crystal & symmetry & system & theory & result & measured \\
\hline
hafnon (HfSiO$_4$) & - & - & DFT-PBEsol & lowest zone-centre optic mode frequency (negative when imaginary) 134.8 cm^-1; mean coefficient of linear thermal expansion at room temperature 2.808 ×10⁻⁶ K⁻¹; Grüneisen parameter at room temperature 0.743; molar heat capacity at constant pressure and 300 K 101.16 J/(mol K); absolute entropy at 298.15 K 91.56 J/(mol K) & linear thermal expansion coefficient = 3.6 10⁻⁶/K (298 to 1573 K, XRD) \\
SnSiO$_4$ & I-4 & - & DFT-PBEsol & lowest zone-centre optic mode frequency (negative when imaginary) 119.9 cm^-1; mean coefficient of linear thermal expansion at room temperature 2.878 ×10⁻⁶ K⁻¹; Grüneisen parameter at room temperature 0.102; molar heat capacity at constant pressure and 300 K 102.96 J/(mol K); absolute entropy at 298.15 K 122.46 J/(mol K) & - \\
wurtzite CdS & P63mc & - & PET-OMAD-S (machine-learned potential) & lowest zone-centre optic mode frequency (negative when imaginary) 41.04 cm^-1; mean coefficient of linear thermal expansion at room temperature 3.760 ×10⁻⁶ K⁻¹; Grüneisen parameter at room temperature 0.436; molar heat capacity at constant pressure and 300 K 46.42 J/(mol K); absolute entropy at 298.15 K 73.06 J/(mol K) & linear thermal expansion coefficient = 4.2 10⁻⁶/K (300 to 343 K), Grüneisen parameter = 0.49 (298 K), heat capacity = 47.6 J/(mol K) (300 K), standard entropy = 17 cal/(mol K) (298.16 K) \\
hcp Os & - & - & DFT-PBEsol & lowest zone-centre optic mode frequency (negative when imaginary) 167.5 cm^-1; mean coefficient of linear thermal expansion at room temperature 4.719 ×10⁻⁶ K⁻¹; in-plane (⊥ c) coefficient of linear thermal expansion at room temperature 4.233 ×10⁻⁶ K⁻¹; linear expansion coefficient α$_{∥c}$ at room temperature 5.690 ×10⁻⁶ K⁻¹; Grüneisen parameter at room temperature 2.192; molar heat capacity at constant pressure and 300 K 24.22 J/(mol K) & linear thermal expansion coefficient = 4.6 10⁻⁶/K (hcp, 273 to 373 K), linear thermal expansion coefficient = 4.9 10⁻⁶/K (hcp, in the basal plane), linear thermal expansion coefficient = 5.9 10⁻⁶/K (along c, 293 K), Grüneisen parameter = 2 (close-packed), heat capacity = 24.7 J/(mol K) (298.15 K, evaluated compilation) \\
Al$_2$NP & P3m1 & - & DFT-PBEsol & lowest zone-centre optic mode frequency (negative when imaginary) 145.5 cm^-1; mean coefficient of linear thermal expansion at room temperature 4.618 ×10⁻⁶ K⁻¹; Grüneisen parameter at room temperature 0.762; molar heat capacity at constant pressure and 300 K 76.16 J/(mol K); absolute entropy at 298.15 K 69.32 J/(mol K) & - \\
omega-Ti & - & P = 12 GPa & DFT-PBEsol & lowest zone-centre optic mode frequency (negative when imaginary) 141.2 cm^-1; mean coefficient of linear thermal expansion at room temperature 5.547 ×10⁻⁶ K⁻¹; in-plane (⊥ c) coefficient of linear thermal expansion at room temperature 7.471 ×10⁻⁶ K⁻¹; linear expansion coefficient α$_{∥c}$ at room temperature 1.697 ×10⁻⁶ K⁻¹; Grüneisen parameter at room temperature 1.025; molar heat capacity at constant pressure and 300 K 23.60 J/(mol K) & Ti (P6/mmm) at ambient pressure: linear thermal expansion coefficient = 8.36 10⁻⁶/K (polycrystal, 300 K, X-ray diffraction), linear thermal expansion coefficient = 8.44 10⁻⁶/K (polycrystal, in the basal plane, 300 K, X-ray diffraction), linear thermal expansion coefficient = 8.25 10⁻⁶/K (polycrystal, along c, 300 K, X-ray diffraction); Ti (P63/mmc) at ambient pressure: Grüneisen parameter = 1.09, heat capacity = 25 J/(mol K) (298.15 K, evaluated compilation) \\
hexagonal close-packed Mg & - & - & DFT-PBE & lowest zone-centre optic mode frequency (negative when imaginary) 124.0 cm^-1; mean coefficient of linear thermal expansion at room temperature 24.40 ×10⁻⁶ K⁻¹; in-plane (⊥ c) coefficient of linear thermal expansion at room temperature 22.35 ×10⁻⁶ K⁻¹; Grüneisen parameter at room temperature 1.538; molar heat capacity at constant pressure and 300 K 24.64 J/(mol K); absolute entropy at 298.15 K 32.13 J/(mol K) & linear thermal expansion coefficient = 25 10⁻⁶/K (hcp, 298 K), linear thermal expansion coefficient = 25 10⁻⁶/K (hcp, in the basal plane, 293 K), Grüneisen parameter = 1.51 (298 K, from measured expansion, compressibility, heat capacity), heat capacity = 24.8 J/(mol K) (hcp, 293 K), standard entropy = 32.51 J/(mol K) (298 K) \\
Ga$_2$AlN$_3$ & I-4m2 & - & DFT-PBEsol & lowest zone-centre optic mode frequency (negative when imaginary) 172.8 cm^-1; mean coefficient of linear thermal expansion at room temperature 3.615 ×10⁻⁶ K⁻¹; Grüneisen parameter at room temperature 0.823; molar heat capacity at constant pressure and 300 K 101.82 J/(mol K); absolute entropy at 298.15 K 86.28 J/(mol K) & - \\
defect chalcopyrite HgGa$_2$Te$_4$ & I-4 & - & PET-OMAD-S (machine-learned potential) & lowest zone-centre optic mode frequency (negative when imaginary) 40.70 cm^-1; mean coefficient of linear thermal expansion at room temperature 8.665 ×10⁻⁶ K⁻¹; Grüneisen parameter at room temperature 0.577; molar heat capacity at constant pressure and 300 K 170.03 J/(mol K); absolute entropy at 298.15 K 319.69 J/(mol K) & - \\
CoSbS & P2$_1$3 & - & DFT-PBEsol & lowest zone-centre optic mode frequency (negative when imaginary) 113.1 cm^-1; mean coefficient of linear thermal expansion at room temperature 8.447 ×10⁻⁶ K⁻¹; Grüneisen parameter at room temperature 1.472; molar heat capacity at constant pressure and 300 K 67.71 J/(mol K); absolute entropy at 298.15 K 77.13 J/(mol K) & - \\
RbYS$_2$ & R-3m & - & PET-OMAD-S (machine-learned potential) & lowest zone-centre optic mode frequency (negative when imaginary) 75.60 cm^-1; mean coefficient of linear thermal expansion at room temperature 16.99 ×10⁻⁶ K⁻¹; in-plane (⊥ c) coefficient of linear thermal expansion at room temperature 14.21 ×10⁻⁶ K⁻¹; linear expansion coefficient α$_{∥c}$ at room temperature 22.55 ×10⁻⁶ K⁻¹; Grüneisen parameter at room temperature 1.528; molar heat capacity at constant pressure and 300 K 96.32 J/(mol K) & - \\
GaBSb$_2$ & P-4m2 & - & DFT-PBEsol & lowest zone-centre optic mode frequency (negative when imaginary) 65.28 cm^-1; mean coefficient of linear thermal expansion at room temperature 5.985 ×10⁻⁶ K⁻¹; in-plane (⊥ c) coefficient of linear thermal expansion at room temperature 5.434 ×10⁻⁶ K⁻¹; linear expansion coefficient α$_{∥c}$ at room temperature 7.088 ×10⁻⁶ K⁻¹; Grüneisen parameter at room temperature 0.818; molar heat capacity at constant pressure and 300 K 87.80 J/(mol K) & - \\